Calculated properties

Calculations on Zr$_2$Ni$_2$InBi [I$\bar{4}$2d] with HSE06 yield a calculated bandgap energy of 0.5 eV.
Calculations on I-42d CuGaS2(110) on F-43m CuCl(110) with r²SCAN+rVV10 with dielectric-dependent hybrid r²SCAN band edges (remark: this method missed its lab check) yield a valence-band edge of CuGaS$_2$ above that of CuCl of 0.40 eV and a conduction-band edge of CuGaS$_2$ above that of CuCl of -0.36 eV.
Calculations on O10RaSi3Y2 [P21/m, no. 11] with r2SCAN yield a mean atoms-in-molecules (AIM) basin volume for Ra of 28.1 Å3, a mean atoms-in-molecules (AIM) basin volume for Y of 12.7 Å3, a mean atoms-in-molecules (AIM) basin volume for Si of 2.8 Å3 and a mean atoms-in-molecules (AIM) basin volume for O of 15.9 Å3.
Calculations on CuHf$_4$N$_3$ [R$\bar{3}$m] with r2SCAN yield a mean atoms-in-molecules (AIM) basin volume for Cu of 19.9 Å3, a mean atoms-in-molecules (AIM) basin volume for Hf of 12.4 Å3 and a mean atoms-in-molecules (AIM) basin volume for N of 12.0 Å3.
With r²SCAN shifted to the HSE06 gap, we obtain for RbLaCr$_2$O$_8$ [P4/nnc] a lowest photon energy with direct absorption coefficient α$_{dir}$ ≥ 1 μm⁻¹ of 3.95 eV, a calculated absorption edge offset above E$_g$ of 0.12 eV, a lowest photon energy with direct absorption coefficient α$_{dir}$ ≥ 10 μm⁻¹ of 4.14 eV, an α at 589 nm (direct transitions only) of 0.00 per μm and a limiting efficiency of a 0.5-micrometre-thick solar cell based on the direct absorption spectrum of 0.1 %.
Calculations on Rh3SbTe [Pmc21] with r2SCAN yield a ρ$_{calc}$ of 9.53 g/cc.
Calculations on TiW2Pt2Al3 [P4mm] with MACE-MPA-0 (machine-learned potential) yield an average volume per atom of 15 A^3/atom.
Calculations on the (11$\bar{2}$0) facet of Ba$_2$NiCu [R3m] (4.3 Å thick) with HSE06 (remark: doubtful: it includes the strain energy of another functional's geometry) yield a surface energy of 0.5 J/m^2.
With r2SCAN, we obtain for Ta$_3$WCr$_8$ [P3m1] a real part ε$_1$ of the complex permittivity for 633 nm light of 12 and an imaginary part of the dielectric function at 633 nm of 37.
Calculations on ZnSn$_2$Se$_4$ [C2] with r²SCAN+rVV10 yield a number of electrons in occupied 3d states per Zn atom of 10, a Zn 3d-band center vs. VBM (occupied states) of -7.27 eV, a number of electrons in occupied 5s states per Sn atom of 1.6, a Sn 5s-band center vs. VBM (occupied states) of -7.24 eV, a number of electrons in occupied 5p states per Sn atom of 1.9 and a number of electrons in occupied 4p states per Se atom of 4.6.
Calculations on Ti$_2$InN [P6$_3$/mmc] with PBEsol yield a logarithmically averaged phonon energy ħω_log of 27.5 meV, a London penetration depth λ$_L$ in the clean limit of 72 nm, an intrinsic coherence length ξ$_0$ of 632 nm, a superconducting gap variation over the Fermi surface of 150 % and an electron–phonon coupling constant times mean square phonon energy of 493 meV².
With HSE06, we obtain for Zn$_2$SeS [P$\bar{4}$m2] a calculated bandgap energy of 2.8 eV.
With r2SCAN, we obtain for Hf$_4$NiIr [I422] an average volume per atom of 19 A^3/atom.
Calculations on CuHg$_2$BS$_4$ [I$\bar{4}$] with HLE16 yield a calculated bandgap energy of 1.1 eV.
Calculations on MgPbP$_2$ [I$\bar{4}$2d] with GAM yield a hole eff. mass (directional harmonic avg.) of 0.245 m₀, a Hill-averaged shear modulus G$_H$ of 26.97 GPa, a Young's modulus (Voigt–Reuss–Hill average) of 68.10 GPa, an elastic stiffness constant C$_{11}$ of 70.68 GPa and an elastic stiffness constant C$_{12}$ of 35.99 GPa.
With HSE06, we obtain for SrCu$_3$O$_4$ [Cmmm] (remark: doubtful) a net magnetization of 0.1 μB per atom.
With rVV10, we obtain for AsOF [Cc] ((100) plane strained biaxially by +1%) an average electron effective mass of 0.75 m₀.
With r2SCAN, we obtain for a neutral missing yttrium atom in Y$_2$Si$_2$O$_7$ [P2$_1$/m] (Y-rich conditions) a formation energy E$_f$ of 16.4 eV.
Calculations on BaCaCdCl$_6$ [P$\bar{3}$1c] with r²SCAN+rVV10 yield an average electron effective mass of 0.65 m₀.
With r2SCAN, we obtain for La$_4$In$_2$O [I4/mmm] a number of electrons in occupied 5d states per La atom of 1.8, a La 5d-band center vs. E$_F$ (occupied states) of -1.77 eV, a number of electrons in occupied 4f states per La atom of 0.1, a La 4f-band center vs. E$_F$ (occupied states) of -1.87 eV, a number of electrons in occupied 5s states per In atom of 1.2 and an In 5s-band center vs. E$_F$ (occupied states) of -5.17 eV.
Calculations on KCoScBr$_6$ [C2] with r²SCAN+U+rVV10 yield an energy above hull (E$_{hull}$) of 27 meV per atom and a ρ$_{calc}$ of 3.69 g/cc.
Calculations on perovskite KMgF3 [Pm-3m] with rev-vdW-DF2 yield an isotropic modulus of rigidity of 47.2 GPa, a polycrystalline elastic modulus E of 116 GPa, an isotropic Poisson ratio ν of 0.228, an elastic stiffness constant C$_{11}$ of 135 GPa, an elastic stiffness constant C$_{12}$ of 39.1 GPa and an elastic stiffness constant C$_{13}$ of 39.1 GPa. Experiment gives it a shear modulus of 47 GPa (cubic perovskite), a Poisson's ratio of 0.234 (cubic perovskite, 298 K, Hill average of single-crystal elastic constants, ultrasonic pulse), a C11 of 138.5 GPa (298 K, ultrasonic pulse superposition) and a C12 of 43.6 GPa.
Calculations on CaLa$_2$Au$_3$ [Cmmm] with r2SCAN yield a compression modulus of 62 GPa.
Calculations on BaCuV$_2$O$_7$ [Pnma] with r²SCAN+U yield a modulus of the copper nuclear quadrupole coupling e²Qq/h of 106 MHz and a highest ν$_{NQR}$(Cu) of 53.0 MHz.